First-principles data

According to r2SCAN meta-GGA, ZrCuAg in P6̄m2 has a Cu quadrupolar coupling constant CQ (absolute value) of 22.2 MHz, a highest ν_NQR(Cu) of 11.1 MHz, a principal EFG component Vzz at the Ag site of 9.36 ×10²¹ V/m² and an EFG asymmetry (Ag) of 0.00. According to r²SCAN+rVV10 with HSE06 band edges, a Li interstitial (Liᵢ) in LiNbCl₆ in R3̄ (remark: further charges may be stable; The perfect crystal gains by a distortion that a defect or a carrier set off in another calculation, so it is probably unstable at 0 K, and these numbers are for the undistorted form) has a PL band width W(300 K) for hole capture by the 0 state of 0.44 eV. According to r2SCAN meta-GGA, Pt₆Al₂B in Fm3̄m has a plasma energy of 3.52 eV, an rms Fermi velocity ⟨v_F²⟩^(1/2) of 3.71 ×10⁵ m/s and a resistivity–mean free path product (ρλ) of 18.2 ×10⁻¹⁶ Ω m². At the r²SCAN+rVV10 level, WC(101̄1)/CaCd₂P₂(0001) (remark: this method failed a lab check: work of separation) shows an ideal work of separation (W_sep) of 2.28 J/m^2. At the r2SCAN meta-GGA level, TmAc2ScS6 in P21/c shows an electron band mass of 1.10 m_0. At the r2SCAN meta-GGA level, La₂Pd₈B in Amm2 shows a shear modulus of 36.5 GPa, a modulus of elasticity in tension of 100 GPa, a Poisson's ratio of 0.37, a crystallographic density Dx of 9.70 g/cm^3, a bulk modulus (K) of 131 GPa and an elastic anisotropy (universal index) of 1.1. According to r²SCAN with spin–orbit coupling, As2TeSe2 in R3m (remark: The undoped crystal's own electrons and holes change the coefficient by 10 μV/K or more up to 10¹⁸ per cm³ at 600 K and up to 10¹⁹ at 900 K, and the second set's often at heavier doping and lower temperature too. Those values, of which some even have their sign reversed, hang on the gap, and on giving electrons and holes the same relaxation time. r2SCAN usually makes a gap too narrow. HSE06 gives these bands a gap of 0.69 eV) has a 300 K intrinsic carrier concentration of 7.5e+14 cm^-3, a 600 K intrinsic carrier concentration of 4.2e+17 cm^-3 and a 900 K intrinsic carrier concentration of 5.2e+18 cm^-3. According to HSE06 hybrid DFT, Co5Ga4Al in P4/mmm (remark: without LO-TO splitting) has a highest Γ-point phonon frequency of 393 1/cm. According to r²SCAN+U, Y2Cr2O7 in I41/a has a shear modulus of 99 GPa and a modulus of elasticity in tension of 256 GPa. According to HSE06 hybrid DFT, YAuPb in P6₃/mmc (on the lattice of YCuPb) has a N(E) within ~0.2 eV of EF of 0.308 states/eV per atom. At the r²SCAN with HSE06 band edges level, a N-on-S antisite (NS) in Mg₄P₆N₁₂S in I4̄3m (in the growth that favours it most) shows a defect formation energy of the 0 charge state for EF at the valence band edge of 2.02 eV and a defect formation energy of the -1 charge state for EF at the valence band edge of 3.81 eV. At the r2SCAN meta-GGA level, MgNi2-type ZrFe₂ shows a largest atom-resolved magnetic moment of 2.60 μ_B, a saturation magnetization of 0.94 T, an abs(P(EF)) of 10 % and a magnetic energy difference ΔE = E_other − EFM (lowest-energy other order) of 67 meV per magnetic atom. When ZrFe2 (C15, Fd-3m) is measured, the saturation moment per atom is 1.07 μB (4.2 K). When ZrFe2 (Fd-3m) is measured, the ordered moment is 2.11 μB (for Fe, leaving out a diffuse negative magnetisation, at 4.2 K, by polarised neutron diffraction, on a single crystal). According to r²SCAN+rVV10, C13H19NO2 in Cc has an E_hull of 130 meV/atom, a cohesive energy Ec of 4.64 eV atom⁻¹ and a crystallographic density Dx of 1.31 g/cm^3. According to r²SCAN and r²SCAN+rVV10, PbCN₂ in Pnma has a frequency of the highest polar LO mode of 2164 1/cm. At the r2SCAN meta-GGA level, Sr₆FeN₅ in P6₃/mcm shows an electron effective mass mn* (density of states) of 5.1 m_0, an effective DOS Nc (T = 300 K) of 2.9e+20 cm^-3, an energy separation to the next conduction band of the same spin of 0.00 eV, a hole effective mass mh* of 5.8 m_0, an effective hole mass for density of states calculations of 5.6 m_0 and a valence-band effective DOS at 300 K of 3.3e+20 cm^-3. At the r²SCAN+rVV10 level, Rb₂CuVS₄ in Fddd shows a Cu quadrupolar coupling constant CQ (absolute value) of 8.31 MHz, a highest ν_NQR(Cu) of 4.30 MHz, a principal EFG component Vzz at the V site of 1.09 ×10²¹ V/m², an EFG asymmetry (V) of 0.88, a V quadrupolar coupling constant CQ (absolute value) of 1.37 MHz and a highest ν_NQR(V) of 0.270 MHz. According to r²SCAN+rVV10, Cs₂HgGaI₃ in Immm has a CIELAB lightness L* of 48, a CIELAB a* of 14, a CIELAB b* (+ yellow, − blue) of 7 and a C* value in CIELAB color space of 16. According to r²SCAN+rVV10, CsCeTiS₄ in P2₁/m has an E_hull of 26 meV/atom, a cohesive energy Ec of 5.08 eV atom⁻¹ and a crystallographic density Dx of 3.66 g/cm^3. According to r²SCAN+U, VW₃(PO₄)₆ in P1 has a computed bandgap of 1.23 eV. At the r²SCAN+rVV10 level, TaV3Te8 in P-6m2 shows a net spin moment of 0.15 μ_B/atom. At the r²SCAN+rVV10 level, La₈CSe₄S₃ in R3̄m shows a mean atomic volume of 26.2 Å^3/atom. According to r2SCAN meta-GGA, Mn2Pd4GaSb in R-3m has an average atomic basin volume of manganese from Bader analysis of 11.2 Å3, an average atomic basin volume of palladium from Bader analysis of 17.7 Å3, an average atomic basin volume of gallium from Bader analysis of 12.8 Å3 and an average atomic basin volume of antimony from Bader analysis of 19.4 Å3. At the r2SCAN meta-GGA level, Na₄Mg₄Pb₃ in C2/m shows a bulk modulus of 28 GPa. According to HSE06 hybrid DFT, Ba4As2IBr in P2/m has a computed direct gap Eg^dir of 1.73 eV, a computed band gap in the presence of spin-orbit coupling of 1.69 eV and a computed Eg^dir (with SOC) of 1.69 eV.